DFT (r2SCAN) predicts that ThMn3Al2 (Cmmm) has a largest local moment of 3.51 μ_B, a volume magnetization μ0M of 0.37 T, a magnitude of the spin polarisation of the Fermi-level density of states of 6 % and an energy gain of the FM state over the most stable alternative spin configuration of -105 meV per magnetic atom.
DFT (PBEsol) predicts that MgZr3N4 (Pm-3m) has an intrinsic (phonon-limited) resistivity along the easy transport direction at 300 K of 13.51 μΩ·cm, an electrical resistivity anisotropy ratio (max/min) of 1.00 and a square-wire resistivity ρ (w = 8 nm, T = 300 K) of 22.5 μΩ·cm.
In experiments on MoO2 (P21/c), the density is 6.47 g/cm³ (given as specific gravity) and the cohesive energy is 5.9898 eV per atom (monoclinic, 0 K). DFT (r2SCAN) gives monoclinic MoO2 a density ρ of 6.47 g/cm3, an energy above the convex hull of competing phases of -102 meV per atom, a cohesive energy of the solid of 5.88 eV atom⁻¹ and a DOS at the Fermi level of 0.16 per eV per atom.
In the lab, HgGa2S4 (I-4) shows a volume of 22.21 Å³/atom (diffraction). DFT-LDA gives defect chalcopyrite HgGa2S4 (I-4) a volume of 21.6 Å³ per atom.
DFT (r2SCAN) predicts that LiLa2SbO6 (P21/c) has a density ρ of 6.48 g/cm3, an energy above the convex hull of competing phases of -11 meV per atom and a cohesive energy of the solid of 5.77 eV atom⁻¹.
PET-OMat-S (machine-learned potential) predicts that a (100)-oriented ordered Hf0.5Zr0.5O2 surface (P2_1) (film 5.0 angstroms in thickness) has a surface energy γ of 1.47 J/m2.
As measured, ZnF2 (P42/mnm) has a highest zone-centre phonon of 522 cm⁻¹ (rutile, single crystal, B2g, Raman). DFT (PBEsol) predicts that rutile ZnF2 (remark: doubtful; without LO-TO splitting) has a highest phonon wavenumber at q = 0 (without LO–TO splitting) of 506 cm^-1.
r²SCAN+rVV10 predicts that PdAu2I2Cl2 (P-1) has a volume of 27.5 Å³ per atom.
DFT (r2SCAN) gives defect chalcopyrite ZnGa2Se4 (I-4) an ion-clamped dielectric constant of 6.83.
DFT (r2SCAN) gives BC2P (I-42d) a volume of 8.1 Å³ per atom.
r²SCAN+rVV10 predicts that Hg3Te2I2 (Pmma) has a formation energy per atom of -0.21 eV atom⁻¹.
PET-OMat-S (machine-learned potential) predicts that CuRhO2 (I4_1/amd) has a lowest zone-center optical phonon frequency (negative if imaginary) of -25.50 cm^-1.
DFT-LDA predicts that SrIr2 (Fd-3m) (-3% biaxial strain in the (001) plane) has an electronic density of states near the Fermi level (within about 0.2 eV) of 1.022 states/eV per atom.
r²SCAN, for the best-conducting or the mean polarisation gives Sr2Ru2Ge (Immm) (remark: above a zero of ε1 at 2.61 eV that is too damped to count) an energy of the lowest-lying plasmon mode for the most conducting or the mean polarization of 12.10 eV.
DFT (r2SCAN) gives BeTaN2 (P6_3mc) a magnetization M of 0.19 Bohr magnetons per atom.
DFT (PBE) gives KAl2S2I3 (P-1) (non-spin-polarized) a density ρ of 2.27 g/cm3 and a cohesive energy of the solid of 3.28 eV atom⁻¹.
revTPSS predicts that antifluorite Rb2Se (Fm-3m) (-0.75% biaxial strain in the (001) plane) (remark: doubtful) has a directionally averaged hole effective mass (harmonic mean) of 2.633 m_e.
DFT (r2SCAN) predicts that Mg4Zn3O7 (R-3m) (under biaxial strain of -1.2% in the (0001) plane) has a directionally averaged hole effective mass (harmonic mean) of 1.275 m_e, a strain-induced change in total energy of 3.357 meV per atom and an average in-plane normal stress (+ tensile, − compressive) of -4.817 GPa.
isotropic Eliashberg theory in PBEsol gives Rh2H3 (P-4m2) a Tc (isotropic Migdal–Eliashberg) of 0.9 K.
r²SCAN+rVV10 gives V2Ga4Ge (P4/mbm) a magnetization M of 0.00 Bohr magnetons per atom.
DFT (r2SCAN) gives LaLuO3 (Pnma) (non-spin-polarized) a shear elastic modulus of 75 GPa and an elastic modulus (E) of 193 GPa.
r²SCAN+rVV10 gives Mn2TiO6 (Pm) a formation energy per atom of -2.48 eV atom⁻¹.
r²SCAN+rVV10 gives MnSeI (Pmmn) a calculated VBM–CBM gap of 0.00 eV.
r²SCAN+U predicts that CoTcCl6 (P4/n) has a density ρ of 2.59 g/cm3.
DFT (r2SCAN) gives Cs2TeS2 (Imm2) a density ρ of 4.11 g/cm3 and a cohesive energy of the solid of 2.89 eV atom⁻¹.
GFN1-xTB (tight binding) gives ordered Si0.5Ge0.25Sn0.25 (Pmm2) (under biaxial strain of +1.5% in the (001) plane) a volume of 24.9 Å³ per atom.
DFT-LDA predicts that HfCu2In (Fm-3m) has a volume of 15.2 Å³ per atom.
r²SCAN+U+rVV10 predicts that Sr3Mn2O5(OH)2 (C2) has a largest local moment of 3.15 μ_B, a volume magnetization μ0M of 0.00 T and an energy gain of the FM state over the most stable alternative spin configuration of -45 meV per magnetic atom.
r²SCAN+rVV10 predicts that Li5CuAs2 (P-6m2) has a formation energy per atom of -0.69 eV atom⁻¹.
r²SCAN+rVV10 gives RbMg2BiTe (I4mm) a formation energy per atom of -0.82 eV atom⁻¹.
DFT (PBEsol) gives TiP (P6_3/mmc) an electrical resistivity at 300 K of 23.4 μΩ·cm.
DFT (r2SCAN) gives SmRh6Ge4 (P-6m2) a density ρ of 10.32 g/cm3, an energy above the convex hull of competing phases of -38 meV per atom and a DOS at the Fermi level of 0.35 per eV per atom.